DFT results

[r2SCAN+U] RbFe3O6 (P63/m): V/N = 15.1 Å3/atom
[r2SCAN meta-GGA] rhodium(III) oxide hydroxide (Pnnm, no. 58): mass per unit volume = 6.16 g/cm3, cohesive energy per atom = 4.33 eV per atom
[DFT (PBEsol)] NaTl-type LiZn (Fd-3m): density of electronic states g(E) within roughly 0.2 eV on either side of the Fermi level = 0.304 states/eV per atom, mean Fermi speed = 10.16 10⁵ m/s, Drude plasma energy ħω_p averaged over directions = 7.939 eV, orientationally averaged ρλ figure of merit = 8.346 10⁻¹⁶ Ω m²
[HSE06 hybrid DFT] NbSe2Br2 (C2/m, no. 12): theoretical E_gap = 1.73 eV
[r2SCAN meta-GGA] Lu4MnS7 (Cm, no. 8): maximum local magnetic moment = 4.34 μ_B, spontaneous magnetization = 0.00 T, energy gain of the FM state over the most stable alternative spin configuration = -10 meV per magnetic atom
[r2SCAN meta-GGA] Li2Mg2W2O9 (P-3c1, no. 165): total magnetic moment per atom = 0.00 μB per atom
[r2SCAN+rVV10] magnesium gallium sulfide (I-4, no. 82): E_f = -1.08 eV per atom
[r2SCAN meta-GGA] V3Ru3Ir2 (Cmmm, no. 65): total magnetic moment per atom = 0.00 μB per atom
[DFT (PBEsol)] MgGa2 (Imma, no. 74): ω_log = 7.1 meV, London penetration depth λ_L in the clean limit = 35 nm, ξ_0 (clean limit) = 164 nm, relative spread of the superconducting gap Δ_k across the Fermi surface = 33 %, product λ⟨ω²⟩ of EPC constant and mean square phonon frequency = 142 meV²
[DFT-LDA] HgZnSeTe (R3m, no. 160): E_f = -0.29 eV per atom
[DFT (PBEsol)] LaSnH (Cmcm): resistivity ρ at 300 K = 36.8 micro-ohm cm
[DFT (PBEsol)] Ti2Be3Zn (R-3m, no. 166): maximum local magnetic moment = 0.76 μ_B, spontaneous magnetization = 0.36 T, abs((N_↑ − N_↓)/(N_↑ + N_↓)) at E_F = 2 %, energy gain of the FM state over the most stable alternative spin configuration = 24 meV per magnetic atom
[r2SCAN meta-GGA] α-germanium monotelluride (R3m, no. 160), +3% biaxial strain in the (11-20) plane: frequency of the lowest Γ-point optical mode (negative values denote imaginary frequencies) = 101.5 cm⁻¹
[DFT (PBE)] Li5MnO3 (P21/m, no. 11): V/N = 9.3 Å3/atom
[DD-r2SCANH with spin-orbit coupling] SrB4O7 (Pmn21): theoretical E_gap = 11.24 eV; vs measured: optical gap 10.33 eV (orthorhombic Pmn21, optical absorption edge)
[DFT (PBEsol)] zinc-blende indium(III) phosphide (F-43m, no. 216), +3% uniaxial strain along [001], other dimensions held: average nearest-neighbor distance = 2.569 Å, shortest In nearest-neighbour distance = 2.569 Å, longest center-to-vertex distance in the In coordination polyhedron = 2.569 Å